Calculated properties

With r2SCAN shifted to the HSE06 gap, we obtain for MgZn7O8 (Cm) a static index of refraction (electronic only) of 1.89, an electronic contribution to the dielectric constant of 3.58, an index of refraction n for 589 nm light of 1.97, a long-wavelength refractive-index anisotropy of 0.009, a birefringence Δn at 589 nm of 0.009 and an Abbe no. of 12.
Calculations on Pb₂NpTeO₈ (P2₁/c) with r2SCAN shifted to the HSE06 gap yield an optical absorption edge at 1 μm⁻¹ (direct transitions only) of 3.68 eV, a calculated absorption edge offset above E_g of 0.62 eV, an optical absorption edge at 10 μm⁻¹ (direct transitions only) of 4.24 eV, a direct contribution to the absorption coefficient at 589 nm of 0.00 per μm and an ideal PCE at 0.5 μm absorber thickness (direct transitions only) of 0.7 %.
Calculations on TiN(001)/Si(001) interface with Sb substituted for Si (areal density 0.67 × 10¹⁴ cm⁻²) with r²SCAN (remark: a nearly equal site gives another shift; the reference site may not be converged; an idealized interface; this method failed its lab check) yield a segregation energy from bulk Si of -1.07 eV.
With r²SCAN, we obtain for LaAuZn2Ge (I4mm) a Zn 3d electron count per atom (filled states) of 10, an E_F-referenced center of mass of the occupied Zn 3d partial DOS of -7.51 eV, a Ge 4s electron count per atom (filled states) of 1.5, an E_F-referenced center of mass of the occupied Ge 4s partial DOS of -8.78 eV, a Ge 4p electron count per atom (filled states) of 3.5 and an E_F-referenced center of mass of the occupied Ge 4p partial DOS of -2.89 eV.
Calculations on MgPdAg₂ (P4/mmm) with r²SCAN yield a free-carrier plasma energy without interband screening of 6.24 eV, a smallest eigenvalue of the unscreened plasma frequency tensor of 5.19 eV, a lowest-energy plasmon of 7.82 eV, a plasmonic figure of merit −ε′/ε″ at 633 nm of 1.7, an absorptance averaged over the solar spectrum in the opaque limit of 28 % and a daylight transmission at 10 nm thickness of 44 %.
Calculations on largely disordered LaMg on amorphous Al2O3 with 4.5 O/nm² between them with r²SCAN (remark: a learned potential made the glass) yield a work function Φ of the detached electrode of 2.895 eV.
Calculations on the (110) surface plane of PuPt (Cmcm) (Pu-terminated, with Pt beneath) with r²SCAN yield a surface energy per unit area of 1.30 J/m^2.
With r²SCAN, we obtain for a random solid solution of NiFe₀.₂₅Pt₀.₇₅ (P4/mmm) a cell volume per atom of 12.7 A^3/atom.
Calculations on TlTaTeO6 (P312) with HSE yield a calculated smallest direct gap of 2.49 eV, a calculated SOC-corrected band gap of 2.49 eV and a calculated SOC-corrected minimum direct gap of 2.49 eV.
With r2SCAN with HSE06 band edges, we obtain for the In_Hf defect in monoclinic HfO₂ (remark: further charges may be stable) a zero-phonon line for electron capture in charge state 0 of 4.83 eV, a reorganization energy for electron capture by the q = 0 defect of 1.14 eV, a mean phonon energy ħω for electron capture at q = 0 of 49 meV, a lower limit on the Huang–Rhys factor for electron capture by a center of charge 0 of 23.5, a classical CC-diagram barrier to nonradiative electron trapping by a defect of charge 0 of 2.97 eV and an E_em (radiative e⁻ capture, initial charge 0) of 3.69 eV.
Calculations on the TiAl(101)/baddeleyite-type ZrO₂(−111) interface with r2SCAN+rVV10 (remark: this method failed a lab check: a work of adhesion's change between two substrates) yield an interfacial work of separation of 1.57 J/m^2, a work of adhesion (limited to the metal's work of cohesion) of 1.57 J/m^2 and a contact angle θ of 104 °.
With r²SCAN, we obtain for anatase TiO₂ a bulk modulus B_0 of 199 GPa. Experiment gives TiO2 (I41/amd) a bulk modulus of 179 GPa (anatase, single crystal, 298 K, high-pressure single-crystal X-ray diffraction).